crystal	space group	case	theory	remark	result	measured
tetragonal LaNi$_{12}$	I4/mmm, tetragonal	-	r²SCAN	-	energy of formation 0.0 eV/atom	-
Sc2Ru3Zn	R-3m	-	r²SCAN + SOC	-	orbital moments (spins along c, Sc) -0.001 μB; orbital moments (spins along a, Sc) -0.005 μB	-
tetragonal Hf$_3$RuIn$_2$	P4/mmm, tetragonal	-	PET-OMAD-S (machine-learned potential)	-	shear modulus (Hill average) 42.10 GPa; Young's modulus (Hill average) 112.2 GPa; elastic constant C11 193.6 GPa; elastic constant C12 58.22 GPa; elastic constant C13 89.19 GPa; elastic constant C33 148.4 GPa	-
tetragonal Ag$_2$HgGeS$_4$(112) surface	I$\bar{4}$2m, tetragonal	outermost layer S, subsurface Ag$_2$HgGe, from the bulk band edges	r²SCAN	-	surface electron affinity 6.2 eV	-
tetragonal Y$_8$Ge$_5$Te	I$\bar{4}$, tetragonal	-	r²SCAN	-	resistivity times mean free path along worst axis 56.9 ×10⁻¹⁶ Ω m²; spin polarisation of current 90 %	-
tetragonal Co$_2$PdNi(100) surface	I$\bar{4}$m2, tetragonal	7.3 Å thin film	HSE06	doubtful: the cells may be in different spin or electronic states, so their differences needn't come from the stated change	density of states within about 0.2 eV of the Fermi level 0.228 states/eV per atom; spin polarisation near the Fermi level -26.20 %; largest spin moment on one atom 2.416 μB	-
RuCuZn3	Cmcm	-	r²SCAN	-	nearest neighbours (Ru–Zn) 2.52 Å; nearest neighbours (Cu–Zn) 2.53 Å; nearest neighbours (Zn–Zn) 2.58 Å	-
hexagonal molybdenum mononitride (10$\bar{1}$0) on inverse perovskite Ti$_3$InN(100)	-	-	r²SCAN+rVV10	-	work of separation 4.20 J/m²; shortest distance across 1.87 Å; contact potential 0.553 eV	-
monoclinic Zr$_5$Ge$_3$O$_{16}$	C2, monoclinic	-	r²SCAN	-	energy of formation -3.0 eV/atom	-
cubic LaIn$_3$	Pm$\bar{3}$m, cubic	-	r²SCAN0	-	lattice constant a 4.754 Å	a = 4.732 Å
orthorhombic ordered K$_{0.5}$Na$_{0.25}$Li$_{0.25}$I	Imma, orthorhombic	-	r²SCAN+rVV10	-	volume 36 Å³/atom	-
triclinic C$_{18}$H$_{14}$O$_2$Te$_2$	P$\bar{1}$, triclinic	-	rVV10	-	mean electron mass 0.65 m_e	-
tetragonal Na$_3$IrB	P4/nmm, tetragonal	-	r²SCAN	-	volume 25 Å³/atom	-
Hf3Si2	P4/mbm	at 600 K	r²SCAN	-	cubic forces at classical thermal displacements percent of harmonic 17; four phonon percent of heat carrying phonons scattering 22; tunnelling percent of conductivity 1	-
rhombohedral BaBi$_2$Sc$_2$O$_7$	R32, rhombohedral	-	SevenNet-l3i5 (machine-learned potential)	-	energy of formation -2.3 eV/atom	-
K3In2Br5	I4/mmm	+3.38% shear strain between [110] and [001]	CAM-B3LYP	-	lowest optical phonon at the zone centre (negative if imaginary) 18.14 cm⁻¹	-
triclinic CuSnF$_6$	P$\bar{1}$, triclinic	-	r²SCAN	-	theoretical band gap 1.2 eV	-
triclinic Ac$_2$NiOsO$_8$	P$\bar{1}$, triclinic	-	r²SCAN+U	-	net moment 0.0 μB/atom	-
tetragonal copper indium sulfide (101)/rhombohedral molybdenum disulfide (0001)	-	-	r²SCAN+rVV10 with HSE06 band edges	-	valence offset (film less substrate) 0.05 eV; conduction offset (film less substrate) -0.17 eV	-
monoclinic La$_4$IrPtAu$_2$(111) surface	P2/m, monoclinic	outermost layer La$_4$IrPtAu$_2$, subsurface La$_4$IrPtAu$_2$	r²SCAN	-	outer atoms move out from slab middle (Ir) -0.11 Å; outer atoms move out from slab middle (Au) 0.03 Å; outer atoms move out from slab middle (Pt) -0.04 Å	-
orthorhombic La$_3$Pt$_2$Au$_3$	Cmcm, orthorhombic	-	r²SCAN	-	electrons per atom (filled shells, Au 5d) 9.6; band centre from the Fermi level (filled shells, Au 5d) -4.80 eV	-
monoclinic Y$_6$GeAs$_2$Se$_3$	C2/m, monoclinic	-	r²SCAN	-	elastic constant (C46) -8.3 GPa	-
tetragonal LaSi$_2$Al$_2$	I4/mmm, tetragonal	-	SCAN	doubtful: it includes the strain energy of another functional's geometry	energy of formation -0.4 eV/atom	-
tetragonal NbVMo$_2$	P4/mmm, tetragonal	-	r²SCAN	-	elastic constant (C11) 390 GPa; elastic constant (C12) 149 GPa; elastic constant (C13) 149 GPa; elastic constant (C33) 395 GPa; elastic constant (C44) 43.9 GPa; elastic constant (C66) 47.6 GPa	-